We ran r²SCAN on Hf6CoGa2 (space group P-62m) and found that its bulk modulus is 127 GPa.

We ran r²SCAN on ScSbSe (space group P4/nmm) and found that its bulk modulus is 60 GPa.

When Li2DyRhPt2 (space group P-3m1) is calculated with PBEsol, the bulk modulus is 116 GPa.

When ScMn2SiC (space group Cmcm) is calculated with r²SCAN, the bulk modulus is 156 GPa.

When Fe4O3F5 (space group Cmcm) is calculated with r2SCAN+U, the bulk modulus is 147 GPa.

We ran r²SCAN on TiVC (space group I-42d) and found that its bulk modulus is 219 GPa.

We ran r²SCAN on MnPd3Cu4 (space group Immm) and found that its bulk modulus is 161 GPa.

We ran r2SCAN+D3 on MAX-phase Ti2AlN and found that its bulk modulus is 174 GPa. When it is measured, the bulk modulus is 169 GPa (powder, synchrotron X-ray diffraction in a diamond anvil cell to about 50 GPa).

When KSnSb (space group P63mc) is calculated with r2SCAN+rVV10, the bulk modulus is 26 GPa.

When SrNi2O4 (space group P21/m) is calculated with r2SCAN+U, the bulk modulus is 129 GPa.

When Ti4InSnC2 (space group P-6m2) is calculated with PBEsol, the bulk modulus is 144 GPa.

We ran r²SCAN on ordered Sn0.5Si0.5O2 (space group C2221) and found that its bulk modulus is 13 GPa.

When Ge2BrF3 (space group P212121) is calculated with r2SCAN+rVV10, the bulk modulus is 11 GPa.

We ran r2SCAN+U on K2FeF4 (space group I4/mmm) and found that its bulk modulus is 49 GPa.

When Sc4GeSeS2 (space group P2/m) is calculated with r²SCAN, the bulk modulus is 91 GPa.

We ran r²SCAN on YbGa2 (space group P63/mmc) and found that its bulk modulus is 65 GPa.

When La4Ni3Sn8 (space group Pmm2) is calculated with r2SCAN+rVV10, the bulk modulus is 76 GPa.

When MoCu2Au2 (space group P-3m1) is calculated with EAM (force field), the bulk modulus is 129 GPa.

When HoSI (space group Pmmn) is calculated with r2SCAN+rVV10, the bulk modulus is 22 GPa.

We ran r²SCAN on NbVPt2 (space group P4/mmm) and found that its bulk modulus is 256 GPa.

We ran r2SCAN+rVV10 on hexagonal K3Sb and found that its bulk modulus is 14 GPa.

We ran PBEsol on ScAuIn (space group P-6m2) and found that its bulk modulus is 99 GPa.

We ran BLYP, Reuss's bound, as under hydrostatic pressure on orthorhombic InVO4 and found that its bulk modulus is 71 GPa. In experiments on InVO4 (Cmcm), the bulk modulus is 69 GPa (CrVO4-type).

We ran r2SCAN+rVV10 on CaIn2Bi (space group P4/mmm) and found that its bulk modulus is 42 GPa.

When Sr2AgGa3Al4 (space group P-4m2) is calculated with r²SCAN, the bulk modulus is 62 GPa.

We ran r²SCAN on Ni7Si (space group Fm-3m) and found that its bulk modulus is 224 GPa.

When Sr2SnPbO6 (space group Cm) is calculated with PBEsol, the bulk modulus is 101 GPa.

We ran r²SCAN on Y3Ru2Al9 (space group Immm) and found that its bulk modulus is 105 GPa.

We ran r²SCAN on HfNi2As (space group P63/mmc) and found that its bulk modulus is 181 GPa.

When Tl2MnSnTe4 (space group I-42m) is calculated with r2SCAN+rVV10, the bulk modulus is 27 GPa.

We ran r2SCAN+rVV10 on Tl(HF)2(AsF6)F2 (space group P21/c) and found that its bulk modulus is 26 GPa.

We ran PBEsol on ordered Mg0.25Zn0.75S0.5Te0.5 (space group C2) and found that its bulk modulus is 57 GPa.